DFT results

Cu2HgSiS2Se2 (space group Fmm2) | PET-OMAD-S (machine-learned potential) | mean atomic volume 20.3 Å³/atom
Sr8Ti8N15 (space group P-4m2) | DFT (r2SCAN) | mean atomic volume 15.0 Å³/atom
CaPuV2O8 (space group I-4m2) | r²SCAN+U | mean atomic volume 13.6 Å³/atom
Mo2Pd (space group I4/mmm), without spin polarization | DFT (r2SCAN) | mean atomic volume 15.4 Å³/atom
Ru3Co4Sn2 (space group P-3m1) | hybrid DFT (HSE06) (remark: not the ground state; doubtful: this method may have relaxed the cell to another structure than the given one) | mean atomic volume 14.7 Å³/atom
LaCr2Si2 (space group I4/mmm), +1.6% uniaxial strain along [110] | DFT (PBEsol) | mean atomic volume 17.4 Å³/atom
V4ZnAl (space group P4/mmm) | DFT (r2SCAN) | mean atomic volume 14.0 Å³/atom
Ca3Al2Sn4 (space group C2/m) | DFT (r2SCAN) | mean atomic volume 27.1 Å³/atom
Cu6Zn2N (space group P4/mmm) | SG4 | mean atomic volume 11.8 Å³/atom
AgInF4 (space group Cmmm) | DFT (r2SCAN) | mean atomic volume 16.1 Å³/atom
Zn3P2O8 (space group P-1) | hybrid DFT (HSE06) | mean atomic volume 11.4 Å³/atom [experiment: Zn3P2O8 (C2/c): volume = 12.80 Å³/atom (diffraction)]
LiSi2N3 (space group Cmc21) | DFT (r2SCAN) | mean atomic volume 9.7 Å³/atom
Hf2Cr3Al (space group R-3m) | DFT (r2SCAN) | mean atomic volume 16.8 Å³/atom
YAlGa (space group P-6m2) | r²SCAN+D3(BJ)-ATM | mean atomic volume 20.2 Å³/atom
Zn3Rh3O8 (space group R-3m) | DFT (r2SCAN) | mean atomic volume 10.9 Å³/atom
InAl4NAs4 (space group R3m) | MS2 | mean atomic volume 21.2 Å³/atom
Zr3N4 (space group C2/m) | DFT (PBEsol) | mean atomic volume 13.3 Å³/atom [experiment: Zr3N4 (I-43d): volume = 10.94 Å³/atom (diffraction)]
FeNi3Rh2 (space group C2/m) | DFT (r2SCAN) | mean atomic volume 12.2 Å³/atom
Zr4RhCu (space group Cmmm) | DFT (LDA) | mean atomic volume 18.2 Å³/atom
ordered Cd0.5Hg0.5Te (space group I-42d) | PET-OMAD-S (machine-learned potential) | mean atomic volume 34.4 Å³/atom
Pb3Ga3TaSi2O14 (space group P321) | DFT (r2SCAN) | mean atomic volume 13.5 Å³/atom
NaIrIO6 (space group P312) | DFT (r2SCAN) | mean atomic volume 13.2 Å³/atom
Mn2AlB2 MAB phase (space group Cmmm) | rev-vdW-DF2 | mean atomic volume 9.0 Å³/atom [experiment: volume = 9.35 Å³/atom (diffraction)]
Bi3Te (space group P-3m1) | r²SCAN+rVV10 | mean atomic volume 34.1 Å³/atom